formula & symmetry & system & functional & remark & result & observed \\
\hline
yttrium gallium silicide Y$_{3}$Ga$_{3}$Si & Imm2, No. 44 & - & r²SCAN & - & field gradient Vzz (Si) -1.73 ×10²¹ V/m²; field gradient's asymmetry (Si) 0.48 & - \\
HfVSn2S8 & P3m1 & +0.5% biaxial strain in the (0001) plane & r²SCAN+D3(BJ) & - & volume 21.6 Å³/atom & - \\
BeZnGe$_{2}$As$_{4}$ & I$\bar{4}$2m, No. 121 & O-for-As substitution & r²SCAN with HSE06 band edges & further charges may be stable & unpaired electrons (charge 0) 1; unpaired electrons (charge -1) 0.00 & - \\
sodium nickel fluoride NaNiF$_{3}$ & Pnma, No. 62 & - & r²SCAN+U & - & highest phonon frequency 532 cm-1; highest longitudinal phonon frequency at gamma 532 cm-1; mean phonon frequency 259 cm-1; Debye temperature of the mean phonon frequency 496 K; widest phonon gap 30 cm-1; zero point energy 48.1 meV/atom & - \\
intermetallic RuPt$_{4}$ & I4/m, No. 87 & - & r²SCAN & - & volume 14.9 Å³/atom & - \\
Fr2TlFeF6 & Fm-3m & - & r²SCAN+U & - & distance to the next valence band of its spin 0.44 eV & - \\
Ga2PAs & - & (110) film, about 10 Å thick, with N for the outermost As & GGA-PBEsol & - & mean distance to the nearest neighbour 2.253 Å; height between the outermost atoms 8.727 Å; distance from a replaced site to the nearest atom of the rest of the film 1.886 Å & - \\
hafnium tin oxide HfSnO$_{4}$ & Cmmm, No. 65 & temperature: 300 & Boltzmann equation in the hybrid HSE06 & - & mean lattice thermal conductivity at 300 K by the Boltzmann equation in HSE06 33.70 W/(m K); lattice thermal conductivity in its worst direction at 300 K by the Boltzmann equation in HSE06 25.49 W/(m K); ratio of the best direction's lattice thermal conductivity to the worst's at 300 K by the Boltzmann equation in HSE06 1.88; mean width of the phonons, as a share of their frequency, at 300 K by the Boltzmann equation in HSE06 1.03 %; share of the lattice thermal conductivity that is tunnelling between modes at 300 K by the Boltzmann equation in HSE06 0.95 % & - \\
scandium zirconium gallium oxide Sc$_{2}$ZrGaO & P4/mmm, No. 123 & - & r²SCAN & - & states at the Fermi level per eV per atom of its element (Sc 3d) 0.88; states at the Fermi level per eV per atom of its element (Zr 4d) 1.21; states at the Fermi level per eV per atom of its element (Ga 4s) 0.006; states at the Fermi level per eV per atom of its element (Ga 4p) 0.095; states at the Fermi level per eV per atom of its element (O 2p) 0.066 & - \\
trirutile-type Al$_{2}$TeO$_{6}$ & - & - & r²SCAN & - & electron Frohlich coupling 1.49; electron polaron binding 142 meV; electron polaron mass 0.62 m_e; hole Frohlich coupling 2.53; hole polaron binding 246 meV; hole polaron mass 2.3 m_e & - \\
Mg$_{3}$Al$_{2}$Si$_{3}$O$_{12}$ garnet & - & O vacancy & r²SCAN with HSE06 band edges & further charges may be stable & transition level above valence band (+2/0) 3.88 eV; transition level below conduction band (+2/0) 3.17 eV & - \\
antifluorite Mg$_{2}$Sn & Fm$\bar{3}$m, No. 225 & C-for-Sn substitution, under the most favorable growth conditions for the defect & r²SCAN with HSE06 band edges & - & formation energy with Fermi level at valence band top (charge 0) 2.46 eV & - \\
ordered Mg$_{0.75}$Zn$_{0.25}$S & P$\bar{4}$3m, No. 215 & holes & r²SCAN + spin-orbit coupling & - & Seebeck coefficient at 300 K (doping 1e+18 per cm³) 666 μV/K; Seebeck coefficient at 300 K (doping 1e+19 per cm³) 469 μV/K; Seebeck coefficient at 300 K (doping 1e+20 per cm³) 278 μV/K; Seebeck coefficient at 300 K (doping 1e+21 per cm³) 117 μV/K & - \\
barium tungsten nitride Ba$_{3}$W$_{2}$N$_{6}$ & I4/mmm, No. 139 & - & r²SCAN & - & lowest optical phonon at the zone centre (negative if imaginary) -100.2 cm⁻¹ & - \\
CdZn3Se4 & Pm & on the lattice of MgZn3Se4 & vdW-DF2 & - & theoretical smallest direct gap 0.462 eV & CdZn3Se4 (alloy, F-43m): band gap = 2.46 eV (film, 15 K, photoluminescence) \\
calcium palladium antimonide CaPd$_{3}$Sb & Imma, No. 74 & - & r²SCAN & - & quadrupole coupling size (Sb) 162 MHz; highest NQR line (Sb) 48.4 MHz & - \\
lanthanum manganese cobalt phosphide LaMnCoP$_{2}$ & I$\bar{4}$m2, No. 119 & - & r²SCAN + spin-orbit coupling & - & orbital moments (spins along [1 −1 0], Co) 0.069 μB & - \\
D022 TiAl$_{3}$ & - & Ru-for-Al substitution (site 2 of 2), 1 in every 27 substituted & r²SCAN & - & density of states within about 0.4 eV of the Fermi level 0.471 states/eV per atom & - \\
LiInSe2 & I-42d & on the lattice of LiGaSe2 & GGA-PBEsol & - & lowest optical phonon at the zone centre (negative if imaginary) 45.14 cm⁻¹; mean electronic relative permittivity 6.260; long-wavelength refractive index (mean over directions) 2.502; birefringence (extraordinary less ordinary index) 0.019 & LiInSe2 (Pna21): refractive index = 2.2015 (single crystal, at 10000 nm, least principal value, as-grown crystal, n_X) \\
mercury tin selenide HgSnSe & Cmme, No. 67 & - & OFR2 & - & density of states within about 0.2 eV of the Fermi level 0.126 states/eV per atom & - \\
intermetallic Fe$_{5}$Rh$_{3}$ & Im$\bar{3}$m, No. 229 & - & PET-OMat-S (machine-learned potential) & - & formation energy -0.02 eV/atom & - \\
ThTeS & P$\bar{6}$2m, No. 189 & - & HSE & - & theoretical band gap 0.59 eV & - \\
cubic diamond (C) & - & substitutional Na dopant & r²SCAN with HSE06 band edges & - & transition level above valence band (-1/-2) 4.20 eV; transition level below conduction band (-1/-2) 1.10 eV; transition level above valence band (-2/-3) 4.91 eV; transition level below conduction band (-2/-3) 0.39 eV & - \\
Si3Sn & C2/m & - & r²SCAN & - & lowest optical phonon at the zone centre (negative if imaginary) 57.51 cm⁻¹ & - \\
barium cobalt germanide BaCo$_{2}$Ge$_{2}$ & Fddd, No. 70 & - & r²SCAN & - & field gradient Vzz (Ba) 8.12 ×10²¹ V/m²; field gradient's asymmetry (Ba) 0.85; quadrupole coupling size (Ba) 46.3 MHz; highest NQR line (Ba) 25.8 MHz; field gradient Vzz (Co) 3.27 ×10²¹ V/m²; field gradient's asymmetry (Co) 0.89 & - \\
barium platinum oxide Ba$_{2}$Pt$_{3}$O$_{8}$ & C2/m, No. 12 & conduction electrons & r²SCAN + spin-orbit coupling & The undoped crystal's own electrons and holes change the coefficient by 10 μV/K or more up to 10¹⁸ per cm³ at 900 K, and the second set's often at heavier doping and lower temperature too. Those values hang on the gap, and on giving electrons and holes the same relaxation time. r2SCAN usually makes a gap too narrow. HSE06 gives these bands a gap of 2.56 eV & highest power factor over relaxation time (300 K) 9.5 ×10¹⁰ W/(m K² s); highest power factor over relaxation time (600 K) 12 ×10¹⁰ W/(m K² s); highest power factor over relaxation time (900 K) 13 ×10¹⁰ W/(m K² s) & - \\
NaPb2Mn2V3O12 & C2/c & - & r²SCAN+U & - & density 5.44 g/cm³; energy above competing phases 32 meV/atom & - \\
zinc-blende CdS & F-43m & -1% uniaxial strain along [001] & GGA-PBEsol & - & theoretical band gap 0.99 eV & unstrained CdS (zincblende, F-43m): band gap = 2.4 eV (300 K, direct) \\
Li2Tl3InBr6 & C2/m & - & r²SCAN+rVV10 & - & energy above hull 61 meV/atom; cohesive energy 2.94 eV/atom; density 5.65 g/cm³; formation energy with spin-orbit coupling -1.075 eV/atom & - \\
Sn$_{5}$Ge$_{2}$Pb$_{3}$ & R3m, No. 160 & - & GGA-PBEsol & - & volume 34.3 Å³/atom & - \\
ordered Mg$_{0.5}$Zn$_{0.5}$Pt & P4/mmm, No. 123 & - & r²SCAN & - & colour CIELAB (L*) 81; colour CIELAB (a*) 0.00; colour CIELAB (b*) 5; colour CIELAB (C*) 5 & - \\
RbNpO$_{2}$(NO$_{3}$)$_{3}$ & R$\bar{3}$c, No. 167 & - & r²SCAN+U & - & energy above hull 0.0 meV/atom; density 3.75 g/cm³ & - \\